{"formula": "ilmenite-type sodium metaniobate", "experimental value": "volume 12.83 Å³/atom (diffraction)", "xc": "the RPA on the volume (on PBEsol's orbitals)", "V_RPA [Å³ per atom]": 12.81}
{"formula": "Ti2O3", "sg": "Pbcn", "experimental value": "Ti2O3 (trigonal, R-3c): density 4.6 g/cm³", "xc": "r2SCAN+U", "D_calc [g/cm^3]": 4.57, "formation energy with respect to competing phases [meV/atom]": 22}
{"formula": "triclinic C₇H₁₂Cl₃CuNO", "sg": "#2", "xc": "r2SCAN+rVV10", "VB1–VB2 splitting in the spin channel of the VBM [eV]": 0.01}
{"formula": "tetragonal MgRhAu₂", "sg": "#123", "xc": "r2SCAN", "principal EFG component Vzz at the Mg site [×10²¹ V/m²]": 0.86, "Mg-site field-gradient asymmetry parameter": 0.00, "magnitude of CQ(Mg) [MHz]": 4.16, "highest nuclear quadrupole resonance frequency of magnesium [MHz]": 1.25, "principal EFG component Vzz at the Rh site [×10²¹ V/m²]": -1.89, "Rh-site field-gradient asymmetry parameter": 0.00}
{"formula": "orthorhombic ordered MgSn₀.₅Ge₀.₅N₂", "sg": "#31", "case": "Sb substitutional on Ge (Sb_Ge)", "xc": "HSE06", "E(+1/0) - E_VBM [eV]": 2.70, "E_CBM - E(+1/0) [eV]": 0.03}
{"formula": "RbAgMgSe2", "sg": "Cmme", "xc": "r2SCAN+rVV10", "ΔE_hull [meV/atom]": 19, "cohesive energy per atom [eV per atom]": 3.32, "D_calc [g/cm^3]": 4.47}
{"formula": "tetragonal Ti₃MoRu₃Co", "sg": "#99", "xc": "PBEsol", "lattice parameter a [Å]": 3.010, "unit-cell edge length c [Å]": 12.24, "D_calc [g/cm^3]": 9.014, "mean nearest-neighbour (NN) spacing [Å]": 2.598, "minimum first-shell coordination distance d_min of Ru [Å]": 2.611, "longest Ru–neighbour distance in the first coordination sphere [Å]": 3.209}
{"formula": "tetragonal VW₃Cr₄(110) surface", "sg": "#123", "case": "6.3 Å thick layer", "xc": "HSEsol", "workfunction [eV]": 5.0}
{"formula": "Ca₂Si(100) covered by ScAlN₂(100) [wurtzite (11-20)]", "xc": "r2SCAN+rVV10 with HSE06 band edges", "hole barrier from ScAlN₂ into Ca₂Si [eV]": -3.47, "electron barrier from Ca₂Si into ScAlN₂ [eV]": 0.0598}
{"formula": "rhombohedral Tb₄YN₃", "sg": "#166", "xc": "r2SCAN", "volume [Å³ per atom]": 20}
{"formula": "Na2Nb3Cl9", "sg": "C2/m", "xc": "HSE06", "theoretical Eg^dir [eV]": 1.48, "theoretical band-gap energy (incl. SOC) [eV]": 1.45}
{"formula": "rhombohedral Rb₃Tb₃NpS₈", "sg": "#166", "xc": "r2SCAN+rVV10", "average net Bader charge per Rb atom [e]": 0.82, "average net Bader charge per Tb atom [e]": 1.96, "average net Bader charge per Np atom [e]": 2.05, "average net Bader charge per S atom [e]": -1.30}
{"formula": "monoclinic KAgPCl₆", "sg": "#5", "xc": "r2SCAN", "volume [Å³ per atom]": 28}
{"formula": "monoclinic Sr₈Pd₂Pt", "sg": "#12", "xc": "r2SCAN", "elastic modulus c44 [GPa]": 9.2, "elastic modulus c55 [GPa]": 15.4, "elastic modulus c66 [GPa]": 15.3, "elastic modulus c15 [GPa]": -3.7, "elastic modulus c25 [GPa]": 1.2, "elastic modulus c35 [GPa]": 1.6}
{"formula": "tetragonal MgFePt₂", "sg": "#123", "xc": "r2SCAN", "E_form [eV per atom]": -0.6}
{"formula": "tetragonal MoPdPt₁₄", "sg": "#123", "xc": "r2SCAN", "ħω_p (intraband, unscreened) [eV]": 4.54, "unscreened plasma energy (minimum over polarisation directions) [eV]": 3.83, "negative of the ratio of the real to the imaginary part of the permittivity at 633 nm": 0.96, "solar energy absorption of an opaque layer [%]": 21, "fraction of daylight transmitted by a 10-nm-thick film [%]": 14, "hyperbolic spectral bandwidth Δ(ħω) [eV]": 0.00}
{"formula": "orthorhombic Ba₄Mg₂PtAuSn₄", "sg": "#44", "xc": "HSE06", "density of states within about 0.4 eV of the Fermi energy [states/eV per atom]": 0.583}
{"formula": "tetragonal Na₃MnH₈", "sg": "#121", "xc": "HSE06", "theoretical electronic band gap [eV]": 3.4}
{"formula": "tetragonal Rb₂MnCl₅Br", "sg": "#107", "xc": "PBEsol", "min. optical phonon freq. at Γ (imag. as negative) [cm⁻¹]": 40.91}
{"formula": "Sr2MgPt4Ge3", "sg": "P-4m2", "xc": "r2SCAN", "bulk modulus B0 [GPa]": 103}
{"formula": "orthorhombic LaYMgO₄", "sg": "#62", "xc": "r2SCAN+rVV10", "E_form [eV per atom]": -3.5}
{"formula": "triclinic C₂₆H₂₈N₆O₄S₂", "sg": "#2", "xc": "r2SCAN+rVV10", "average net Bader charge per C atom [e]": 0.28, "average net Bader charge per H atom [e]": 0.12, "average net Bader charge per O atom [e]": -1.29, "average net Bader charge per N atom [e]": -1.31, "average net Bader charge per S atom [e]": 1.28}
{"formula": "ZrMnAs", "sg": "Pnma", "xc": "r2SCAN+rVV10", "volume [Å³ per atom]": 16}
{"formula": "Mo3CoPtN", "sg": "P213", "xc": "r2SCAN", "μ_0M_s [T]": 0.24, "spin polarization at the Fermi level [%]": -26}